We ran DFT (r2SCAN) on CuGaMoO5 [P-1] and found that its volume is 11.2 Å³ per atom. We ran revPBE on Li2MoO4 (lithium molybdate) [R-3] and found that its volume is 14.7 Å³ per atom. Experimentally, it has a volume of 13.49 Å³/atom (150 K, diffraction).